## Ni5 Tl1 in #65
PBEsol+DMFT results
electronic specific heat coefficient C_el/T: 56.424 mJ/(mol K²)

## C1 La1 Nb1 Si2 V1 in #123, superlattice, 1/1 stacking
PBEsol+DMFT results
electronic specific heat coefficient C_el/T: 11.736 mJ/(mol K²)

## Zr4NiPd3P4 in Fmm2
PBEsol+DMFT results
electronic specific heat coefficient C_el/T: 16.10 mJ/(mol K²)

## As2 La1 Ni2 Zn1 in #164, with the lattice vectors of MgLaNi2As2
PBEsol+DMFT results
electronic specific heat coefficient C_el/T: 9.804 mJ/(mol K²)

## NbTaV in Imma
PBEsol+DMFT results
electronic specific heat coefficient C_el/T: 11.664 mJ/(mol K²)

## Co2 Mo1 in #63
PBEsol+DMFT results
electronic specific heat coefficient C_el/T: 10.407 mJ/(mol K²)

## Ba1 Fe1 P2 Pt1 in #22
PBEsol+DMFT results
electronic specific heat coefficient C_el/T: 28.360 mJ/(mol K²)

## In2 Ni3 Se2 in #166, -2.25% equibiaxial strain in (11-20)
PBEsol+DMFT results
electronic specific heat coefficient C_el/T: 10.045 mJ/(mol K²)

## B1 niobium(IV) carbide (NbC)
PBEsol+DMFT results
electronic specific heat coefficient C_el/T: 1.824 mJ/(mol K²)
measured: Sommerfeld coefficient 3 mJ/(mol K²) (from the normal state's heat capacity, on a pressed powder)

## Ge1 Hf1 Ti1 in #129
PBEsol+DMFT results
electronic specific heat coefficient C_el/T: 6.849 mJ/(mol K²)

## Co1 Ge1 Si1 in #129
PBEsol+DMFT results
electronic specific heat coefficient C_el/T: 3.393 mJ/(mol K²)

## Co4 Nb1 Ru5 in #123
PBEsol+DMFT results
electronic specific heat coefficient C_el/T: 59.25 mJ/(mol K²)

## Fe5 Hf4 Sc1 in #123, with the lattice vectors of ScTa4Fe5
PBEsol+DMFT results
electronic specific heat coefficient C_el/T: 7.39 mJ/(mol K²)

## C1 Nb1 Ta1 in #69
PBEsol+DMFT results
electronic specific heat coefficient C_el/T: 3.171 mJ/(mol K²)

## SrNi2SiGe in I4mm
PBEsol+DMFT results
electronic specific heat coefficient C_el/T: 8.255 mJ/(mol K²)

## Al1 Mo1 Ti2 in #225, with the lattice vectors of MoMn2Al
PBEsol+DMFT results
electronic specific heat coefficient C_el/T: 7.964 mJ/(mol K²)

## Hf4 N4 Ti1 V1 in #8
PBEsol+DMFT results
electronic specific heat coefficient C_el/T: 15.46 mJ/(mol K²)

## W2CoNi4Cu in P4/mmm
PBEsol+DMFT results
electronic specific heat coefficient C_el/T: 48.120 mJ/(mol K²)

## Mg1 Ni2 Zr1 in #123, ordering with P4/mmm symmetry, 33% of pairs unlike
PBEsol+DMFT results
electronic specific heat coefficient C_el/T: 7.352 mJ/(mol K²)

## cobalt diselenide (CoSe2) in #164, isolated sheet, number of layers: 1
PBEsol+DMFT results
electronic specific heat coefficient C_el/T: 6.123 mJ/(mol K²)

## Ge1 Nb1 Ru1 in #187
PBEsol+DMFT results
electronic specific heat coefficient C_el/T: 3.762 mJ/(mol K²)

## O6 Ru1 Sr3 in #12
PBEsol+DMFT results
electronic specific heat coefficient C_el/T: 63.17 mJ/(mol K²)

## nickel monosilicide (NiSi) in #59, strained +2.25% in shear between [001] and [010]
PBEsol+DMFT results
electronic specific heat coefficient C_el/T: 1.362 mJ/(mol K²)
measured: unstrained NiSi (Pnma): Sommerfeld coefficient 1.73 mJ/(mol K²)

## Co2 Ga3 Ni1 in #123, (1 1 0) facet, 3.9 Å slab
PBEsol+DMFT results
electronic specific heat coefficient C_el/T: 65.94 mJ/(mol K²)